Simulation summary

Task: estimate the r2SCAN+U result for MnCa$_2$SbO$_6$ in P$\bar{1}$, no. 2.
Answer: theoretical density 5.00 g/cm3 and decomposition energy (negative if stable) -11 meV atom⁻¹

Task: estimate the r2SCAN+rVV10 result for Lu$_2$SrSe$_4$ in Pnma, no. 62.
Answer: theoretical density 6.80 g/cm3, decomposition energy (negative if stable) -36 meV atom⁻¹ and cohesion energy 5.35 eV/atom
In experiments on Lu2SrSe4 (Pnma), the density is 6.74 g/cm³ (CaFe2O4 type, X-ray density).

Task: estimate the PET-OMat-S (machine-learned potential) result for NbWSi$_2$ in R$\bar{3}$m, no. 166.
Answer: softest optical mode frequency at q = 0 (negative if unstable) 75.74 cm-1

Q: What does r2SCAN+rVV10 give for V$_2$O$_5$ in C2/m, no. 12?
A: The theoretical density is 3.46 g/cm3 and the cohesion energy is 5.90 eV/atom.
In experiments on V2O5 (Pmmn), the cohesive energy is 5.68 eV per atom (atomization enthalpy at 298 K, from measured heats, thermochemical cycle). In experiments on V2O5 (orthorhombic, Pmmn), the density is 3.35 g/cm³ (theoretical density).

Task: estimate the PBE+D3(BJ) result for an atomically thin sheet of InSbTe$_3$ (bilayer, parallel stacking, Te above subsurface Te).
Answer: interlayer binding energy E$_b$ of the two sheets 0.433 J/m2

Q: What does DFT-PBE give for AuKI$_3$ in P2$_1$/c, no. 14?
A: The formation energy from the elements is -0.67 eV/atom.

Task: estimate the r2SCAN+U result for MoAlLi$_2$O$_4$ in Pc, no. 7.
Answer: formation energy from the elements -2.49 eV/atom

Task: estimate the DFT-PBEsol result for Al$_2$CuTi in P4/mmm, no. 123.
Answer: elastic stiffness coefficient c$_{13}$ 89.26 GPa, elastic stiffness coefficient c$_{33}$ 191.4 GPa, elastic stiffness coefficient c$_{44}$ 102.9 GPa, orientationally averaged unscreened plasma frequency 4.556 eV, basal-plane Drude plasma energy ħω_p 4.261 eV and bare c-axis plasma frequency ω$_p$,c 5.097 eV

Task: estimate the DFT (LDA) result for HgCdBr$_4$ in P$\bar{4}$m2, no. 115 (-0.75% biaxial strain parallel to (001)).
Answer: mean atomic volume 30.1 Å3/atom

Q: What does r2SCAN+U give for Fe$_3$Li$_4$O$_7$ in C2, no. 5?
A: The mean atomic volume is 10.8 Å3/atom.

Task: estimate the hybrid DFT (HSE06) result for LaZn3P3 in P63/mmc.
Answer: calculated min. direct gap 1.75 eV

Q: What does PET-OMat-S (machine-learned potential) give for defect chalcopyrite Al$_2$CdSe$_4$ in I$\bar{4}$, no. 82?
A: The Tr(κ$_L$)/3 at 300 K is 4.347 W m-1 K-1, the κ$_{ph}$(300 K) perpendicular to the c axis is 4.350 W m-1 K-1, the lattice thermal conductivity κ$_L$ along c at 300 K is 4.341 W m-1 K-1 and the isotropic average of the lattice thermal conductivity tensor at 300 K in the absence of isotopic disorder is 4.431 W m-1 K-1.

Task: estimate the DFT-PBE result for Zn$_2$STe in P3m1, no. 156 (-3% biaxial strain parallel to (0001)).
Answer: strain energy per atom 17.19 meV atom⁻¹ and mean in-plane stress (negative in compression) -3.656 GPa

Task: estimate the DFT (r2SCAN) result for spinel SnGe$_2$N$_4$.
Answer: calculated min. direct gap 2.05 eV

Task: estimate the DFT (r2SCAN) result for Pt$_4$Th$_3$Sb$_4$ in I$\bar{4}$2m, no. 121.
Answer: mean atomic volume 27.7 Å3/atom

Task: estimate the DFT (r2SCAN) result for Ca$_2$Rb$_2$TeO$_6$ in C2/m, no. 12.
Answer: theoretical density 4.14 g/cm3, decomposition energy (negative if stable) 5 meV atom⁻¹ and cohesion energy 4.46 eV/atom

Q: What does hybrid DFT (HSE06) give for CoNiF$_6$ in R$\bar{3}$, no. 148?
A: The max. atomic moment is 1.75 μ_B, the saturation magnetization is 0.38 T and the energetic preference for ferromagnetism over the lowest-lying alternative ordering is 20 meV per magnetic atom.

Q: What does optB86b-vdW give for NaAs$_4$O$_6$I in P6/mmm, no. 191?
A: The theoretical density is 4.18 g/cm3 and the decomposition energy (negative if stable) is 24 meV atom⁻¹.

Q: What does DFT (r2SCAN) give for monoclinic KClO$_3$?
A: The magnetic moment is 0.00 μB per atom.

Q: What does DFT (r2SCAN) give for cubic CdO$_2$?
A: The formation energy from the elements is -0.67 eV/atom.

Task: estimate the PBE, for the best-conducting or the mean polarisation result for AuLiSb in F$\bar{4}$3m, no. 216 (wavelength: 633, thickness: 10).
Answer: E$_{pl}$ of the lowest plasmon mode (best-conducting or average polarization) 2.28 eV

Q: What does DFT (r2SCAN) give for SnPdMg in Pnma, no. 62?
A: The theoretical density is 7.05 g/cm3, the decomposition energy (negative if stable) is 31 meV atom⁻¹, the cohesion energy is 3.54 eV/atom and the DOS at E$_F$ is 0.23 per eV per atom.

Task: estimate the SCAN result for hexagonal diamond Si in P6$_3$/mmc, no. 194 (+1% biaxial strain parallel to (0001)).
Answer: calculated minimum vertical band gap 1.258 eV
Measurements on unstrained Si (Fd-3m) find a smallest direct gap of 3.4 eV (300 K).

Q: What does DFT-PBEsol give for CuAu-ordered AlGaN$_2$ (-0.5% biaxial strain parallel to (001))?
A: The a is 3.127 Å, the lattice parameter c is 4.450 Å, the theoretical density is 4.758 g/cm3, the mean nearest-neighbour (NN) spacing is 1.906 Å, the minimum first-shell distance around Ga is 1.946 Å and the distance from Ga to its farthest first-shell neighbor is 1.946 Å.

Task: estimate the DFT (r2SCAN) result for VMg$_2$B$_6$ in R$\bar{3}$m, no. 166.
Answer: max. atomic moment 1.60 μ_B, saturation magnetization 0.00 T, absolute DOS spin polarization at E$_F$ 0.0 % and energetic preference for ferromagnetism over the lowest-lying alternative ordering -68 meV per magnetic atom

Q: What does r2SCAN+D4 give for C$_3$O$_3$N$_3$Cl$_3$ in Pbcn, no. 60?
A: The magnetic moment is 0.00 μB per atom.

Task: estimate the hybrid DFT (HSE06) result for TlHS in P2$_1$/m, no. 11.
Answer: calculated band gap E$_g$ 1.90 eV

Q: What does DFT (LDA) give for V in Im$\bar{3}$m, no. 229?
A: The mean atomic volume is 12.5 Å3/atom.
Experiment gives it a volume of 13.72 Å³/atom (diffraction).

Q: What does hybrid DFT (HSE06) give for RePbO$_4$I in R3, no. 146?
A: The calculated min. direct gap is 3.38 eV.

Task: estimate the DFT (r2SCAN) result for GaRhHf in P$\bar{6}$2m, no. 189.
Answer: mean atomic volume 16.6 Å3/atom

Q: What does a constant relaxation time in r2SCAN with spin-orbit coupling give for TiSe$_3$ in Pmmn, no. 59 (temperature: 600, doping: 21)?
A: The CRTA Seebeck coefficient α at an n-type doping level of 10²¹ cm⁻³ and 600 K is -143 μV K⁻¹ and the CRTA Seebeck coefficient α at a p-type doping level of 10²¹ cm⁻³ and 600 K is 77 μV K⁻¹.

Task: estimate the PBE+D3(BJ) result for an atomically thin sheet of HfSSe (bilayer, 0° twist, S atop S).
Answer: interlayer binding energy E$_b$ of the two sheets 0.391 J/m2